At the PET-OMAD-S (machine-learned potential) level, metallic rhodium (Rh) shows a direction-averaged CLTE at 300 K of 8.358 ×10⁻⁶ K⁻¹, an overall Grueneisen parameter (T = 300 K) of 2.391, a heat capacity Cp at 300 K of 23.82 J/(mol K) and a S(298.15 K) of 29.75 J/(mol K). Measurements on it find a linear thermal expansion coefficient of 8.4 10⁻⁶/K (fcc), a Grüneisen parameter of 2.2 (from cV/beta extrapolated to 0 K), a heat capacity of 25 J/(mol K) (298.15 K, evaluated compilation) and a standard entropy of 31.5 J/(mol K) (298.15 K, evaluated compilation).

At the DFT (PBEsol) level, aluminium nitride (AlN) shows a direction-averaged CLTE at 300 K of 2.931 ×10⁻⁶ K⁻¹, an overall Grueneisen parameter (T = 300 K) of 0.732, a heat capacity Cp at 300 K of 30.60 J/(mol K) and a S(298.15 K) of 20.82 J/(mol K). Measurements on AlN (P63mc) find a linear thermal expansion coefficient of 4.4 10⁻⁶/K (ceramic, >99.8% purity), a heat capacity of 30.1 J/(mol K) (300 K) and a standard entropy of 20.2 J/(mol K) (298.15 K, evaluated compilation).

At the PET-OMAD-S (machine-learned potential) level, AlB2-type zirconium boride (ZrB2) (#191) shows a direction-averaged CLTE at 300 K of 6.018 ×10⁻⁶ K⁻¹, an overall Grueneisen parameter (T = 300 K) of 1.452, a heat capacity Cp at 300 K of 50.22 J/(mol K) and a S(298.15 K) of 38.19 J/(mol K). In the lab, it shows a linear thermal expansion coefficient of 6.8 10⁻⁶/K (coating material), a heat capacity of 11.53 cal/(mol K) (single crystal, 298.15 K) and a standard entropy of 35.9 J/(mol K) (298 K).

According to PET-OMAD-S (machine-learned potential), Cu (Fm-3m) (at 6 GPa) has a direction-averaged CLTE at 300 K of 13.88 ×10⁻⁶ K⁻¹, an overall Grueneisen parameter (T = 300 K) of 2.155, a heat capacity Cp at 300 K of 23.89 J/(mol K) and a S(298.15 K) of 29.99 J/(mol K). In experiments on Cu (Fm-3m) at ambient pressure, the Grüneisen parameter is 1.96 (derived from expansion, compressibility and heat capacity) and the heat capacity is 24.3 J/(mol K) (OFHC copper). In experiments on Cu (fcc, Fm-3m) at ambient pressure, the linear thermal expansion coefficient is 16.7 10⁻⁶/K (293 K) and the standard entropy is 33.3 J/(mol K) (298 K).

According to DFT (PBEsol), Mg4SnSi (P4/mmm) has a direction-averaged CLTE at 300 K of 15.21 ×10⁻⁶ K⁻¹, an overall Grueneisen parameter (T = 300 K) of 1.389, a heat capacity Cp at 300 K of 141.18 J/(mol K) and a S(298.15 K) of 180.66 J/(mol K).

At the PET-OMAD-S (machine-learned potential) level, Mg3As2 (C2/m) shows a direction-averaged CLTE at 300 K of 17.79 ×10⁻⁶ K⁻¹, an overall Grueneisen parameter (T = 300 K) of 1.561, a heat capacity Cp at 300 K of 118.85 J/(mol K) and a S(298.15 K) of 160.65 J/(mol K).

According to DFT (PBEsol), Cu₃In₂GaO₆ (#12) has a direction-averaged CLTE at 300 K of 4.787 ×10⁻⁶ K⁻¹, an overall Grueneisen parameter (T = 300 K) of 0.749, a heat capacity Cp at 300 K of 240.4 J/(mol K) and a S(298.15 K) of 279.7 J/(mol K).

According to DFT (PBEsol), bcc elemental barium (Ba) has a direction-averaged CLTE at 300 K of 18.85 ×10⁻⁶ K⁻¹, an overall Grueneisen parameter (T = 300 K) of 0.715, a heat capacity Cp at 300 K of 26.02 J/(mol K) and a S(298.15 K) of 62.54 J/(mol K). In the lab, it shows a linear thermal expansion coefficient of 18 10⁻⁶/K (350 K), a Grüneisen parameter of 0.9 (298 K, approximate), a heat capacity of 28.2 J/(mol K) (298 K) and a standard entropy of 62.8 J/(mol K) (bcc, 298 K).